Ag2 O7 W2 [No. 12] | r2SCAN meta-GGA | mean electron effective mass: 1.90 m_e
BaSe [Pm-3m], (211) surface, ending in BaSe over BaSe | r²SCAN+rVV10 | outer atoms move out from slab middle (Ba): -0.17 Å | outer atoms move out from slab middle (Se): 0.01 Å
B6 Dy2 Ni3(221) slab [No. 65], outermost layer 2 B, subsurface B | r2SCAN meta-GGA | work function: 4.07 eV
Cl4 Fe1 Rb1 Tl1 [No. 2] | r²SCAN+U+rVV10 | field gradient Vzz (Rb): -3.74 ×10²¹ V/m² | field gradient's asymmetry (Rb): 0.27 | quadrupole coupling size (Rb): 12.1 MHz | highest NQR line (Rb): 6.10 MHz | field gradient Vzz (Tl): -2.75 ×10²¹ V/m² | field gradient's asymmetry (Tl): 0.50
In13Bi3 [Amm2] | r2SCAN meta-GGA | states at the Fermi level per eV per atom of its element (In 5s): 0.11 | states at the Fermi level per eV per atom of its element (In 5p): 0.24 | states at the Fermi level per eV per atom of its element (Bi 6s): 0.037 | states at the Fermi level per eV per atom of its element (Bi 6p): 0.46
monoclinic Ga2S3 [No. 9] | HISS | calculated band gap by HISS: 3.49 eV | calculated excess of the least direct gap over the band gap by HISS: 0.00 eV; vs experiment: band gap 3.05 eV (monoclinic, single crystal, 300 K, thermoreflectance)
K2 O6 Ti1 Zr1 [No. 8], [100] axis strained uniaxially by +0.8% | GGA-PBEsol | energy relative to the unstrained cell: 0.261 meV/atom | uniaxial stress, positive in tension: 0.793 GPa
B1 Sn3 Zr5 [No. 193] | r2SCAN meta-GGA | phonon energy below which half of the resistivity at 77 K lies: 12 meV
Sc11 Si10(001) slab [No. 139], outermost layer Sc4Si8, subsurface 4 Sc and, on the other side, outermost layer 4 Sc, subsurface Si | r2SCAN meta-GGA | mean surface energy: 1.43 J/m² | mean tensile surface stress averaged over directions: 0.8 N/m
Cl4 Cs1 Sc1 [No. 60] | r²SCAN+rVV10 shifted to the HSE06 gap | refractive index at 589 nm (along a): 1.66 | refractive index at 589 nm (along b): 1.66 | refractive index at 589 nm (along c): 1.64
CaBe2Ge2-type UCo2P2 | LDA+SOC | density of states within about 0.2 eV of the Fermi level: 1.882 states/eV per atom | largest spin moment on one atom: 0.961 μB | largest orbital moment on one atom, in size: 1.637 μB
Ag1 Se8 Y5 [No. 216] | r²SCAN+rVV10 and r²SCAN | electron Frohlich coupling: 1.38 | electron polaron binding: 39 meV | electron polaron mass: 0.71 m_e | hole Frohlich coupling: 2.35 | hole polaron binding: 67 meV | hole polaron mass: 3.1 m_e
CoFeS4 [P2/m] | r2SCAN meta-GGA | plasma frequency: 2.14 eV | rms Fermi velocity: 3.61 ×10⁵ m/s | resistivity times mean free path: 40.8 ×10⁻¹⁶ Ω m² | lowest plasma frequency: 1.85 eV | highest plasma frequency: 2.51 eV | resistivity times mean free path along best axis: 31.3 ×10⁻¹⁶ Ω m²
CuAu-I InAlAs2, Mg_In, growth conditions giving the lowest defect formation energy | r²SCAN+rVV10 with HSE06 band edges | formation energy with Fermi level at valence band top (charge 0): 0.99 eV | formation energy with Fermi level at valence band top (charge -1): 1.02 eV
Al1 Ga3 N4 [No. 8], positive charge carriers (holes) | r²SCAN+SOC | Seebeck coefficient at 600 K (doping 1e+18 per cm³): 734 μV/K | Seebeck coefficient at 600 K (doping 1e+19 per cm³): 536 μV/K | Seebeck coefficient at 600 K (doping 1e+20 per cm³): 340 μV/K | Seebeck coefficient at 600 K (doping 1e+21 per cm³): 157 μV/K
La2Re2O7 [Fd-3m] | r²SCAN, by a search for non-collinear orders | net moment with spins free to turn: 0.00 μB per formula unit
LaPtSn3 [Cmmm] | r2SCAN meta-GGA | unscreened plasma energy of free electrons: 3.68 eV | least unscreened plasma energy over polarisations: 2.07 eV | lowest plasmon: 12.75 eV | sunlight absorbed by an opaque piece: 45 % | daylight through a 10 nm film: 23 % | width of hyperbolic range: 0.00 eV
Si [No. 221], ε_biax = +2.25% in the (001) plane, all other strains zero | GGA-PBEsol | density of states within about 0.2 eV of the Fermi level: 0.439 states/eV per atom | mean Fermi velocity: 13.04 10⁵ m/s
Na1 S2 Yb1(10-11) slab [No. 166], outermost layer half a layer of S, subsurface half a layer of Yb, half a layer of S and Na | r2SCAN meta-GGA | work function: 5.88 eV
Ag1 Ga2 In1 La1 [No. 44] | PET-OMat-S (machine-learned potential) | lowest optical phonon at the zone centre (negative if imaginary): 51.95 cm⁻¹
Ca1 S4 Sn3 [No. 65] | r2SCAN meta-GGA | states at the Fermi level: 0.003 per eV per atom
Hf1 O4 Zr1 [No. 7], C_O–Al_Hf, ordered alloy | HSE06 hybrid DFT | binding energy (positive if they attract) (Al_Hf(-1) + C_O(+1) → Al_Hf–C_O(0)): 1.36 eV | binding energy (positive if they attract) (Al_Hf(-1) + C_O(-2) → Al_Hf–C_O(-3)): -0.27 eV
CaAl12O19 [P63mc] | r2SCAN meta-GGA | rms displacement along one axis at 298 K (Ca): 0.133 Å | rms displacement along one axis at 298 K (Al): 0.059 Å | rms displacement along one axis at 298 K (O): 0.065 Å
As1 Ni1 Ti1 [No. 194] | MS-PBEl (remark: doubtful: it relaxed to a cell whose proportions differ from the given one's by over 8%) | calculated band gap: 0.00 eV